Calculated properties

RbIn(CO3)(OH)2 in Cmcm
functional: r2SCAN+rVV10
volume per atom: 12.7 Å³/atom

iridium diphosphide in P2_1/c, (001) face, outermost layer P, subsurface P and Ir
functional: r²SCAN
surface relaxation Δz of the outer P atoms (relative to the slab center, outward positive): -0.30 Å

Tl2Al2O9P2 in P-1
functional: r²SCAN
per-atom electron population of the occupied Tl(6s) states: 1.9
mean energy of the filled thallium 6s states measured from the valence band edge: -2.37 eV
per-atom electron population of the occupied Tl(6p) states: 0.5
mean energy of the filled thallium 6p states measured from the valence band edge: -2.55 eV
per-atom electron population of the occupied Al(3p) states: 0.7
mean energy of the filled aluminum 3p states measured from the valence band edge: -4.39 eV

InAs (001) contacted by NbGe2
functional: r2SCAN with HSE06 band edges
remark: this method failed a lab check: a barrier's change between two contacts on one III–V crystal; this method failed a lab check: a barrier's change between two nitrides or other such compounds on Si or Ge
electron Schottky barrier: -0.60 eV
hole Schottky barrier: 0.85 eV

In4N2PAs in P3m1
functional: MS-PBEl
volume per atom: 21.3 Å³/atom

AlZnV2 in P4/mmm
functional: r²SCAN
worst-axis ρ0λ: 19.4 ×10⁻¹⁶ Ω m²

CaTiO3 in R-3
functional: HSE06
calculated VBM–CBM gap: 5.42 eV
measured: CaTiO3 (perovskite, Pnma): band gap 3.56 eV

NASICON-type RbSn2P3O12, self-localized electron
functional: r²SCAN
self-trapping energy: 0.64 eV
trap level below the conduction band edge: 2.30 eV
lattice distortion energy: 1.66 eV
activation energy for hopping: 0.63 eV

AlRhRuSc in F-43m
functional: r²SCAN
absorption cross section per unit volume of a small sphere in water from 400 to 700 nm: 16 μm²/μm³
absorption cross section per unit volume of a small sphere in water from 700 to 1350 nm: 8.1 μm²/μm³

IrFe7 in I4/mmm, neutral Ir vacancy defect, 32-atom cell
functional: PBEsol
density of states N(E) averaged over approximately EF ± 0.4 eV: 0.961 states/eV per atom
electron spin polarization in an energy window around EF: 13.77 %
total spin magnetic moment of the cell: 67.84 μB
maximum site-projected spin moment: 2.501 μB

Ti0.938V0.062O2 in Pbca, random solid solution
functional: r²SCAN
heat of formation: -3.27 eV per atom

RhCoY3 in P2_1/m
functional: r²SCAN
bulk modulus K: 67 GPa

Ni2ZrS4 in Cm
functional: r²SCAN
net magnetic moment μ: 0.00 Bohr magnetons per atom

chalcopyrite silver indium selenide in I-42d
functional: r2SCAN+D4
volume per atom: 27.8 Å³/atom
measured: volume 27.27 Å³/atom (diffraction)

Ni2La3N6 in I4/mmm, on the lattice of La3Ni2O6
functional: PBEsol+DMFT
highest long-lived on-site d-electron moment in the paramagnetic (PM) phase: 0.056 μB
maximum equal-time d-shell moment: 0.944 μB
quasiparticle mass enhancement: 1.042

Cu3Pt4Ni2 in C2/m
functional: r²SCAN
elastic constant C46: -2.2 GPa

InLaPt2Al2 in P-3m1
functional: rev-vdW-DF2
minimum optical phonon frequency ω_min at the Γ point (imaginary modes negative): 65.80 cm^-1

CuKCl2F in I4/mcm
functional: r2SCAN+U
mean combined spin moment of each Cu atom and the polarization it induces: 1 μB

MnRbCs2O4 in Imm2
functional: r2SCAN+U
electron effective mass along the b axis: 4.0 m_0
conduction-band effective mass along a: 9.6 m_0
electron effective mass along c: 13 m_0

In2O5P in P-1
functional: HSE06
calculated smallest direct band-gap energy Eg,dir: 3.59 eV
calculated band gap with SOC: 3.35 eV

SnMg3Te4 in P2/c
functional: r2SCAN+rVV10
average vibrational frequency of the magnesium atoms: 164 cm^-1
average vibrational frequency of the tin atoms: 84 cm^-1
average vibrational frequency of the tellurium atoms: 88 cm^-1

IrLiK2F6 in Fm-3m
functional: r²SCAN
effective mass of electrons: 3.00 m_0

Rh2GeAs in P21/m
functional: r²SCAN
unscreened Drude plasma frequency ħω_p: 3.55 eV
lowest bare plasma energy over all polarisations: 2.24 eV
lowest-energy plasmon: 20.20 eV
solar absorptance at zero transmittance: 50 %
T_vis of a 10 nm film: 19 %
hyperbolic bandwidth: 0.00 eV

palladium diselenide in R-3m
functional: r2SCAN+rVV10
ωp: 2.34 eV
root mean square (RMS) electron velocity on the Fermi surface: 3.49 ×10⁵ m/s
ρλ: 35.0 ×10⁻¹⁶ Ω m²
minimum plasma frequency: 2.32 eV
maximum plasma frequency: 2.35 eV
ρλ along the most favorable axis: 34.2 ×10⁻¹⁶ Ω m²